DFT (r2SCAN) gives Cr2S9V4 (space group #15) a Cr 3d projected DOS at the Fermi level (states/eV per Cr atom) of 0.15, a V 3d projected DOS at the Fermi level (states/eV per V atom) of 0.90 and a S 3p projected DOS at the Fermi level (states/eV per S atom) of 0.21.

hybrid DFT (HSE06) predicts that orthorhombic strontium plumbate has a calculated band-gap energy of 1.41 eV. Experiment gives SrPbO3 (Pnma) a band gap of 1.76 eV (optical).